{"formula": "Fe3Ag2O2F7", "sg": "Ima2", "xc": "r²SCAN+U", "calculated minimum direct band gap [eV]": 2.25}
{"formula": "cubic antiperovskite Mg3AsN", "xc": "HSE06", "calculated minimum direct band gap [eV]": 2.31}
{"formula": "Bi2MgCaCs2", "sg": "Ibam", "xc": "HSE06", "calculated minimum direct band gap [eV]": 1.51}
{"formula": "W3Li2Na4O12", "sg": "C2/c", "xc": "r2SCAN", "calculated minimum direct band gap [eV]": 4.37}
{"formula": "ZrLi2F6", "sg": "Fddd", "xc": "HSE06", "calculated minimum direct band gap [eV]": 9.27}
{"formula": "ordered LiSb0.5As0.5", "sg": "P2_1/c", "xc": "HSE06", "calculated minimum direct band gap [eV]": 1.25, "calculated electronic band gap Eg with SOC included [eV]": 0.65}
{"formula": "AlCuBr4", "sg": "P-42c", "xc": "HSE06+D3", "calculated minimum direct band gap [eV]": 4.17, "mass density [g/cm³]": 4.12, "decomposition energy ΔEd (compound minus competing phases) [meV atom⁻¹]": -13, "experiment": "optical gap 4.39 eV (powder, diffuse reflectance onset)"}
{"formula": "alpha-SnO", "sg": "P4/nmm", "xc": "HSE06", "calculated minimum direct band gap [eV]": 2.64, "experiment": "smallest direct gap 2.27 eV"}
{"formula": "Li3AsSe4", "sg": "P-43m", "xc": "HSE06", "calculated minimum direct band gap [eV]": 1.17}
{"formula": "MnLiSb", "sg": "P4_222", "xc": "r2SCAN", "calculated minimum direct band gap [eV]": 1.03}
{"formula": "MoSeBr", "sg": "F-43m", "xc": "HSE06", "calculated minimum direct band gap [eV]": 1.73}
{"formula": "BiTaO4", "sg": "C2/c", "xc": "HSE06", "calculated minimum direct band gap [eV]": 4.40, "experiment": "BiTaO4 (P-1): band gap 2.77 eV (powder, UV-visible diffuse reflectance)"}